RbTe (Pbam, #55), Ba(Rb) defect, on 1 of 16 sublattice sites by PBEsol → calculated widest band gap in the vicinity of the Fermi level 0.591 eV, calculated occupied-unoccupied gap 0.000 eV
LuFe10Si2 (Immm) by r2SCAN → maximum atomic magnetic moment μ_max 2.83 Bohr magnetons, μ_0M_s 1.69 T, absolute DOS spin polarization at EF 24 %, energy advantage of parallel spin alignment over the best alternative arrangement 161 meV per magnetic atom
amorphous Si50B26Al24 oxide by r2SCAN+rVV10 (remark: a learned potential made the glass) → harmonic specific heat at 100 K 0.278 J g⁻¹ K⁻¹, harmonic specific heat at 150 K 0.434 J g⁻¹ K⁻¹, harmonic specific heat at 200 K 0.568 J g⁻¹ K⁻¹, harmonic specific heat at 250 K 0.683 J g⁻¹ K⁻¹, harmonic specific heat at 300 K 0.779 J g⁻¹ K⁻¹, harmonic specific heat at 400 K 0.927 J g⁻¹ K⁻¹
zircon-type LuVO4 (I41/amd, #141), Vac(V)^{0} defect, in the vanadium-rich limit by r2SCAN → unrelaxed defect formation energy 17.17 eV
La6PAs5 (C2/m), +4.5% shear strain between [001] and [010] by PBEsol → density of states within about 0.4 eV of the Fermi energy 0.182 states/eV per atom, E(ε) − E(0) 7.896 meV/atom, shearing stress (τ) 1.982 GPa
BaSrMgSbAs (Cmc21, #36) by r2SCAN+rVV10 → electric field gradient Vzz at Ba 8.54 ×10²¹ V/m², asymmetry parameter η of the Ba EFG tensor 0.86, magnitude of the Ba quadrupole coupling constant 48.8 MHz, highest nuclear quadrupole resonance frequency of barium 27.2 MHz, electric field gradient Vzz at Sr 4.48 ×10²¹ V/m², asymmetry parameter η of the Sr EFG tensor 0.47
Ag2O3 (Fdd2, #43), conduction electrons by r2SCAN+SOC (remark: The undoped crystal's own electrons and holes change the coefficient by 10 μV/K or more up to 10¹⁸ per cm³ at 600 K and up to 10¹⁹ at 900 K, and the second set's often at heavier doping and lower temperature too. Those values hang on the gap, and on giving electrons and holes the same relaxation time. r2SCAN usually makes a gap too narrow. HSE06 gives these bands a gap of 1.71 eV) → max. power factor/τ (T = 300 K) 13 ×10¹⁰ W/(m K² s), max. power factor/τ (T = 600 K) 28 ×10¹⁰ W/(m K² s), max. power factor/τ (T = 900 K) 40 ×10¹⁰ W/(m K² s)
α-quartz-type FePO4 (P3121) by r2SCAN → mean atomic volume 13.8 Å³ per atom; vs expt.: volume = 13.66 Å³/atom (293 K, diffraction)